DFT results

Compound	Symmetry	Theory	Remark	Result	experiment
Ba₂GaSbS₅	Pnma, orthorhombic	r2SCAN+rVV10	-	distance to the convex hull 0.0 meV atom⁻¹; cohesive energy (E_coh) 4.38 eV/atom; crystal density 4.31 g cm⁻³; ΔEf with SOC -1.527 eV/atom	-
rubidium thallium silver chloride (Rb₂TlAgCl₆)	P2₁/c, monoclinic	r2SCAN+rVV10	-	distance to the convex hull 0.0 meV atom⁻¹; cohesive energy (E_coh) 3.01 eV/atom; crystal density 4.15 g cm⁻³; ΔEf with SOC -1.492 eV/atom	-
Na2CoF4	Pbam	r2SCAN+U	-	distance to the convex hull 0.0 meV atom⁻¹; crystal density 3.57 g cm⁻³	-
BaUTe6	P21/c	r2SCAN+rVV10	-	distance to the convex hull 11 meV atom⁻¹; cohesive energy (E_coh) 3.85 eV/atom; crystal density 6.89 g cm⁻³; ΔEf with SOC -0.938 eV/atom	-
C₁₅H₁₄F₃N₃O₃	P1̄, triclinic	r2SCAN+rVV10	-	distance to the convex hull 363 meV atom⁻¹; cohesive energy (E_coh) 4.87 eV/atom; crystal density 1.56 g cm⁻³	-
Y₂Co(SO₄)₂(TeO₃)₂	P1̄, triclinic	r2SCAN+U	-	distance to the convex hull 0.0 meV atom⁻¹; crystal density 4.28 g cm⁻³; ΔEf with SOC -2.134 eV/atom	-
potassium chromium chloride (K₅CrCl₈)	Cmmm, orthorhombic	r2SCAN+U+rVV10	-	distance to the convex hull 51 meV atom⁻¹; crystal density 1.93 g cm⁻³	-
Cs4PoS	P4/mmm	r2SCAN+rVV10	-	distance to the convex hull 43 meV atom⁻¹; cohesive energy (E_coh) 2.60 eV/atom; crystal density 4.12 g cm⁻³; ΔEf with SOC -1.135 eV/atom	-
Cs4La3YO8	R-3m	r2SCAN	-	distance to the convex hull 14 meV atom⁻¹; cohesive energy (E_coh) 5.39 eV/atom; crystal density 5.89 g cm⁻³	-
C17H8AgF3N2O3S	P-1	r2SCAN+rVV10	-	distance to the convex hull 387 meV atom⁻¹; cohesive energy (E_coh) 5.26 eV/atom; crystal density 1.98 g cm⁻³	-
Cs2TlCuF6	I4/mmm	r2SCAN+U	-	distance to the convex hull 56 meV atom⁻¹; crystal density 6.08 g cm⁻³; ΔEf with SOC -2.349 eV/atom	-
K₄I₂O₉	P6₃/mmc, hexagonal	r2SCAN	-	distance to the convex hull 0.0 meV atom⁻¹; cohesive energy (E_coh) 3.20 eV/atom; crystal density 3.58 g cm⁻³; ΔEf with SOC -1.087 eV/atom	K4I2O9 (phase not stated): density 3.7 g/cm³ (298 K)
barium lutetium copper sulfide (BaLuCuS₃)	Cmcm, orthorhombic	r2SCAN	-	distance to the convex hull 0.0 meV atom⁻¹; cohesive energy (E_coh) 5.14 eV/atom; crystal density 5.83 g cm⁻³	-
sodium plutonium bromide (Na₂PuBr₆)	Pnnm, orthorhombic	r2SCAN+U	-	distance to the convex hull 0.0 meV atom⁻¹; crystal density 4.22 g cm⁻³	-
potassium niobium oxide (KNb₃O₈)	Pmmn, orthorhombic	r2SCAN	-	distance to the convex hull 4 meV atom⁻¹; cohesive energy (E_coh) 6.42 eV/atom; crystal density 3.96 g cm⁻³	-
TiP₂O₇	P2₁/c, monoclinic	r2SCAN	-	distance to the convex hull 10 meV atom⁻¹; cohesive energy (E_coh) 5.82 eV/atom; crystal density 2.86 g cm⁻³	TiP2O7 (cubic, Pa-3): density 3.106 g/cm³ (x-ray data)
magnesium mercury bromide (MgHg₂Br₆)	C2/m, monoclinic	r2SCAN+rVV10	-	distance to the convex hull 45 meV atom⁻¹; cohesive energy (E_coh) 2.24 eV/atom; crystal density 5.54 g cm⁻³; ΔEf with SOC -0.882 eV/atom	-
Rb₃GeCl₇	P4/mbm, tetragonal	r2SCAN+rVV10	-	distance to the convex hull 46 meV atom⁻¹; cohesive energy (E_coh) 3.20 eV/atom; crystal density 3.04 g cm⁻³	-
rubidium phosphide (RbP₇)	Pbcm, orthorhombic	r2SCAN+rVV10	-	distance to the convex hull 0.0 meV atom⁻¹; cohesive energy (E_coh) 3.44 eV/atom; crystal density 2.54 g cm⁻³	-
silver copper plutonium oxide (Ag₃Cu₂PuO₆)	C2/m, monoclinic	r2SCAN+U	-	distance to the convex hull 88 meV atom⁻¹; crystal density 7.97 g cm⁻³	-
Y(SeO₃)F	P1̄, triclinic	r2SCAN	-	distance to the convex hull 10 meV atom⁻¹; cohesive energy (E_coh) 5.25 eV/atom; crystal density 3.98 g cm⁻³	-
Dy₄O₄Se₃	Amm2, orthorhombic	r2SCAN	4f levels left out	distance to the convex hull 1 meV atom⁻¹; crystal density 8.03 g cm⁻³	-
CsNO₃	Pmmn, orthorhombic	r2SCAN	-	distance to the convex hull 0.0 meV atom⁻¹; cohesive energy (E_coh) 3.87 eV/atom; crystal density 3.69 g cm⁻³	CsNO3 (P31): density 3.685 g/cm³ (298 K)
cesium potassium silver arsenide (Cs₃KAg₂As₂)	Pm, monoclinic	r2SCAN+rVV10	-	distance to the convex hull 14 meV atom⁻¹; cohesive energy (E_coh) 2.44 eV/atom; crystal density 4.88 g cm⁻³	-
NaTbP₂S₆	P1̄, triclinic	r2SCAN	4f levels left out	distance to the convex hull 0.0 meV atom⁻¹; crystal density 3.18 g cm⁻³	-
RbTbSeS	R3m, rhombohedral	r2SCAN+rVV10	4f levels left out	distance to the convex hull 5 meV atom⁻¹; crystal density 5.15 g cm⁻³	-
rubidium thallium iron chloride (Rb₂TlFeCl₆)	R3̄m, rhombohedral	r2SCAN+U+rVV10	-	distance to the convex hull 42 meV atom⁻¹; crystal density 3.48 g cm⁻³; ΔEf with SOC -1.548 eV/atom	-
lanthanum gadolinium hafnium oxide (La₃GdHf₄O₁₄)	R3̄m, rhombohedral	r2SCAN	-	distance to the convex hull 1 meV atom⁻¹; cohesive energy (E_coh) 7.52 eV/atom; crystal density 8.16 g cm⁻³; ΔEf with SOC -3.832 eV/atom	-
lead scandium protactinium oxide (Pb₂ScPaO₆)	C2/m, monoclinic	r2SCAN	-	distance to the convex hull 66 meV atom⁻¹; cohesive energy (E_coh) 6.08 eV/atom; crystal density 8.76 g cm⁻³; ΔEf with SOC -2.721 eV/atom	-
actinium silver sulfide (AcAg₅S₄)	P1̄, triclinic	r2SCAN	-	distance to the convex hull 66 meV atom⁻¹; cohesive energy (E_coh) 3.65 eV/atom; crystal density 6.15 g cm⁻³; ΔEf with SOC -0.676 eV/atom	-
GeS2F12	Pnnm	r2SCAN+rVV10	-	distance to the convex hull 0.0 meV atom⁻¹; cohesive energy (E_coh) 3.49 eV/atom; crystal density 2.91 g cm⁻³	-
indium telluride (InTe)	P6₃/mmc, hexagonal	r2SCAN+rVV10	-	distance to the convex hull 0.0 meV atom⁻¹; cohesive energy (E_coh) 3.01 eV/atom; crystal density 5.60 g cm⁻³; ΔEf with SOC -0.434 eV/atom	InTe (I4/mcm): formation enthalpy -71.2 kJ/mol, or -0.369 eV/atom (298.15 K, direct synthesis in a calorimetric bomb); InTe (tetragonal, I4/mcm): density 6.29 g/cm³